At the r2SCAN level, NaNi2O4 [P2/m] shows a crystallographic density D_x of 4.47 g cm⁻³, an energy above the convex hull of competing phases of 19 meV atom⁻¹ and an energy of cohesion of 4.36 eV/atom.
At the PBEsol level, B2PSb [P-4m2] (at 4 GPa) (remark: without LO-TO splitting) shows a highest optical phonon frequency at Γ of 723 1/cm.
According to r2SCAN+rVV10, RuAsSe [P2_1/c] has a calculated band gap of 0.73 eV.
At the r2SCAN level, NbMnGe [Pnma] shows a crystallographic density D_x of 8.10 g cm⁻³, an energy above the convex hull of competing phases of 12 meV atom⁻¹, an energy of cohesion of 4.93 eV/atom and a total DOS at the Fermi energy of 0.51 per eV per atom.
At the r2SCAN level, NaCl-type BaTe shows a V/N of 44.0 Å^3/atom. In experiments on it, the volume is 42.62 Å³/atom (diffraction).
At the HSE06 level, ordered In0.5Al0.5P [Pna2_1] shows a calculated band gap of 2.52 eV. Experimentally, In0.5Al0.5P (zincblende random alloy, F-43m) has a smallest direct gap of 2.6 eV (film, low-temperature optical absorption).
At the r2SCAN+rVV10 level, RbMn2AlO6 [P1] (remark: the magnetic order is undecided) shows a net magnetic moment μ of 0.60 μB per atom.
According to PBEsol, HfWAlC [P-6m2] has a formation enthalpy of -0.41 eV/atom.
At the PBEsol level, Ta3WC2 [P3m1] shows a resistivity ρ at 300 K of 15.6 uOhm cm.
At the r2SCAN+D4 level, PCl5 [P4/n] shows a formation enthalpy of -0.80 eV/atom. Experimentally, it has a formation enthalpy of -443.5 kJ/mol, or -0.7661 eV/atom (298 K).
At the r2SCAN+rVV10 level, BaB2O4 [P2_1/c] shows a crystallographic density D_x of 4.78 g cm⁻³ and an energy of cohesion of 6.69 eV/atom. Experiment gives BaB2O4 (β, R3c) a density of 3.849 g/cm³.
According to r2SCAN, Al2HfO5 [P2/m] has a total (electronic + ionic) dielectric constant of 9.2.
At the r2SCAN+rVV10 level, CrTeBr [P3m1] (remark: the magnetic order is undecided) shows a net magnetic moment μ of 1.00 μB per atom.
At the PBE level, RhTeBr [F-43m] shows a V/N of 28.2 Å^3/atom.
At the PBE level, Sc2Al2SiO8 [Cm] shows an avg. distance from Sc to its 4 NNs of 2.014 angstrom.
At the r2SCAN+U+rVV10 level, ordered MnBr1.5Cl0.5 [P2_1] shows a V/N of 25.4 Å^3/atom.
According to PET-OMat-S (machine-learned potential), LiHgAs [F-43m] (remark: without LO-TO splitting) has a highest optical phonon frequency at Γ of 210 1/cm.
According to r2SCAN, AgCu6O8 [Fm-3m] has a V/N of 12.7 Å^3/atom.
At the r2SCAN level, KBaFe4O8 [R3] shows a highest magnetic moment on any atom of 3.51 μB, a saturation magnetisation μ_0M_s of 0.04 T, a spin polarization ratio at the Fermi energy (absolute value) of 22 % and a lowest energy among non-FM spin configurations, referenced to FM of -307 meV per magnetic atom.
At the PBEsol level, Ni3AgInBi [P3m1] shows a crystallographic density D_x of 11.02 g cm⁻³, an average distance from each atom to its closest neighbor of 2.604 angstrom, an a of 4.409 angstrom, a lattice constant c of 5.442 angstrom and an average of the 14 shortest interatomic distances from the Ag site of 2.875 angstrom.
At the HSE06 level, cubic spinel Zn2GeO4 [Fd-3m] shows a V/N of 10.4 Å^3/atom. When Zn2GeO4 (R-3) is measured, the volume is 13.41 Å³/atom (diffraction).
At the PBEsol level, β′-AuZn (-0.5% uniaxial strain along [111]) shows a softest optical mode frequency at q = 0 (negative if unstable) of 142.8 1/cm.
According to PBEsol, zinc-blende InP [F-43m] (-1% uniaxial strain along [111]) has a softest optical mode frequency at q = 0 (negative if unstable) of 297.4 1/cm, a lattice thermal conductivity at 300 K, averaged over x, y and z of 61.84 W/mK, a κ_L perpendicular to c at 300 K of 62.48 W/mK, a c-axis lattice thermal conductivity at 300 K of 60.56 W/mK and a direction-averaged lattice contribution to the thermal conductivity at 300 K with every element isotopically pure of 62.48 W/mK. In experiments on InP (F-43m), the thermal conductivity is 0.68 W/(cm K) (300 K, n-type). In experiments on unstrained InP (cubic, F-43m), the thermal conductivity is 70 W/(m K). In experiments on unstrained InP (zincblende, F-43m), the thermal conductivity is 70 W/(m K) (298 K).
According to r2SCAN+rVV10, LiFeSe2 [Pc] has a net magnetic moment μ of 0.00 μB per atom.